According to r2SCAN+rVV10, tetragonal Ag3LaSb2 (I4/mmm) has a mean atomic volume of 23.3 A^3/atom.

At the r2SCAN+U level, monoclinic Fe2VO7P (Cm) shows a mean atomic volume of 11.6 A^3/atom.

At the DFT-r2SCAN level, cubic AlNiCoSc (F-43m) shows a mean atomic volume of 13.6 A^3/atom.

According to DFT-r2SCAN, tetragonal GaNbZr2 (P4/mmm) has a mean atomic volume of 19.4 A^3/atom.

At the r2SCAN+rVV10 level, orthorhombic AuRbPo (Cmcm) shows a mean atomic volume of 38.8 A^3/atom.

At the DFT-r2SCAN level, cubic Ni4YCa (F-43m) shows a mean atomic volume of 15.0 A^3/atom.

At the DFT-HSE06 level, tetragonal BiCaK (P4/nmm) shows a mean atomic volume of 41.2 A^3/atom.

According to PET-OMat-S (machine-learned potential), tetragonal SnV (I4/mmm) has a mean atomic volume of 19.5 A^3/atom.

At the r2SCAN+rVV10 level, a random mixed crystal of (BixLa1−x)2S3 (x = 0.9375) (Pnma) shows a mean atomic volume of 25.1 A^3/atom.

At the r2SCAN+SOC level, Hf2TaV3N6 (R32) shows a mean atomic volume of 9.9 A^3/atom.

At the rVV10 level, C9H9ClO3 (P21) shows a mean atomic volume of 9.9 A^3/atom. Experiment gives it a volume of 10.29 Å³/atom (122 K, diffraction).

According to DFT-r2SCAN, monoclinic Sn3La5N (C2/m) has a mean atomic volume of 29.7 A^3/atom.

At the DFT-r2SCAN level, monoclinic tantalum pentoxide (P2/m) shows a mean atomic volume of 12.6 A^3/atom. Measurements on Ta2O5 (Pmmm) find a volume of 12.73 Å³/atom (diffraction).

According to DFT-r2SCAN, tetragonal Be6SiO8 (P-42m) has a mean atomic volume of 7.5 A^3/atom.

At the DFT-r2SCAN level, monoclinic IrYCa2O6 (P2_1/c) shows a mean atomic volume of 12.8 A^3/atom.

At the DFT-r2SCAN level, cubic Ni16Co4Fe3B6 (F-43m) shows a mean atomic volume of 9.6 A^3/atom.

At the PET-OMat-S+D3(BJ) (machine-learned potential) level, monoclinic SbNTe (P2_1/c) (+2% biaxial strain parallel to (001)) (remark: doubtful: it relaxed to a cell whose proportions differ from the given one's by over 8%) shows a mean atomic volume of 34.5 A^3/atom.

According to DFT-PBEsol, PtGaAl2 (Cmcm) has a mean atomic volume of 16.4 A^3/atom.

At the DFT-r2SCAN level, tetragonal NiVZr2 (P4/mmm) shows a mean atomic volume of 17.6 A^3/atom.

At the DFT-r2SCAN level, orthorhombic B4PAsSb2 (Pmm2) shows a mean atomic volume of 15.3 A^3/atom.

At the r2SCAN+rVV10 level, monoclinic C2H6O2N4 (P2_1/c) shows a mean atomic volume of 7.8 A^3/atom. In the lab, C2H6O2N4 (P21/c) shows a volume of 7.96 Å³/atom (296 K, diffraction).

According to HSE06+D3, tetragonal ordered Mg0.2Cd0.8S (I-4) has a mean atomic volume of 23.9 A^3/atom.

At the DFT-r2SCAN level, ZrNb2P (Cmcm) shows a mean atomic volume of 17.7 A^3/atom.

According to SevenNet-l3i5 (machine-learned potential), cubic Pd6Mg2B (Fm-3m) (uniaxially strained by +1.5% along [110]) has a mean atomic volume of 15.1 A^3/atom.

According to MACE-MPA-0 (machine-learned potential), trigonal W3Ta2C2N3 (P3m1) has a mean atomic volume of 10.5 A^3/atom.

According to CHGNet 0.3.0 (machine-learned potential), indium phosphide (-2% biaxial strain parallel to (110)) has a mean atomic volume of 26.2 A^3/atom. Experimentally, unstrained InP (F-43m) has a volume of 25.27 Å³/atom (diffraction).

At the DFT-PBEsol level, CrRu4 (I4/m) shows a mean atomic volume of 13.0 A^3/atom.

At the rev-vdW-DF2 level, trigonal Sn2Ba (P-3m1) shows a mean atomic volume of 35.3 A^3/atom. In experiments on it, the volume is 34.65 Å³/atom (293 K, diffraction).

At the r2SCAN+rVV10 level, tetragonal PbCaTe2 (P4/mmm) shows a mean atomic volume of 33.3 A^3/atom.

At the DFT-r2SCAN level, tetragonal Pd6YSb (P4/mmm) shows a mean atomic volume of 16.7 A^3/atom.

At the DFT-PBEsol level, Mg4SiGeO8 (F-43m) (-0.75% biaxial strain in the (001) plane) shows a mean atomic volume of 9.7 A^3/atom.

At the DFT-r2SCAN level, orthorhombic Pt2PdMg3 (Cmmm) shows a mean atomic volume of 15.5 A^3/atom.